Simulation summary

We ran rSCAN on zirconium silicon sulfide (ZrSiS) (P4/nmm) (-3% biaxial strain parallel to (110), zero out-of-plane strain) and found that its theoretical band gap is 0.00 eV. When unstrained ZrSiS (tetragonal layered, P4/nmm) is measured, the band gap is 0 eV (metallic, no gap).